Compound	Symmetry	System	experiment	Method	Remark	Result
Ir5La7	#12	-	-	r²SCAN	-	N(E_F) 0.60 per eV per atom
(0001) Be11Hf5La2Na2 surface	#166	-	-	r²SCAN+rVV10	-	specific surface energy 0.23 J/m2
SnMg4Se6	#9	vanadium at the Sn position	-	r²SCAN+rVV10 with HSE06 band edges	-	donor level (1+/0) above E_v 1.23 eV; donor level (1+/0) below E_c 1.45 eV; acceptor level (0/1−) above E_v 1.85 eV; acceptor level (0/1−) below E_c 0.83 eV
SnHgAg2S4	#31	-	-	r²SCAN with spin–orbit coupling	The undoped crystal's own electrons and holes change the coefficient by 10 μV/K or more up to 10¹⁹ per cm³ at 600 K and up to 10¹⁹ at 900 K, and the second set's often at heavier doping and lower temperature too. Those values, of which some even have their sign reversed, hang on the gap, and on giving electrons and holes the same relaxation time. r2SCAN usually makes a gap too narrow. HSE06 gives these bands a gap of 1.04 eV	S (undoped, τ ∝ 1/DOS, 300 K) -614 uV/K; S (undoped, τ ∝ 1/DOS, 600 K) -297 uV/K; S (undoped, τ ∝ 1/DOS, 900 K) -192 uV/K
SnHf2As3	#115	-	-	BEEF-vdW	-	formation enthalpy -0.52 eV per atom
Cu6CoF12	P-1	-	-	r²SCAN+U	-	principal EFG component V_zz at the Co site 9.32 ×10²¹ V/m²; asymmetry parameter of the electric field gradient at Co 0.45; abs(C_Q) for Co 94.7 MHz; highest-frequency Co NQR line 19.9 MHz
TlCs2Cl3	#71	(001) biaxial strain, ε_∥ = +1.5%, ε_⊥ = 0	-	r²SCAN	-	minimum optical phonon frequency ω_min at the Γ point (imaginary modes negative) -53.78 cm^-1
SrTe2	#140	at 300 kelvin	-	r²SCAN+rVV10	-	heat-carrier mean free path (median) 14 nm; v_median of heat-carrying phonons 1.7 km/s; thermal-conductivity-weighted median phonon lifetime 8.5 ps
Mg3Bi2	P42/nmc	-	Mg3Bi2 (P-3m1): shear modulus 13.4 GPa (resonant ultrasound spectroscopy), Young's modulus 36 GPa (by resonant ultrasound spectroscopy)	r²SCAN	-	shear elastic modulus 15 GPa; Young's modulus E 40 GPa
CaMgB2O5	P21/c	-	-	HSE	-	calculated bandgap 7.36 eV
(101) AlCo2Ta2Sb surface	#122	top layer TaSb, then Co and TaAl and, on the other side, top layer Co, then TaSb, Co and TaAl	-	r²SCAN	-	average surface energy 2.48 J/m2; directionally averaged mean tensile surface stress f 2.9 N/m
CuRb2BrCl3	#41	-	-	r²SCAN with spin–orbit coupling	-	spin magnetization μ₀M 0.06 T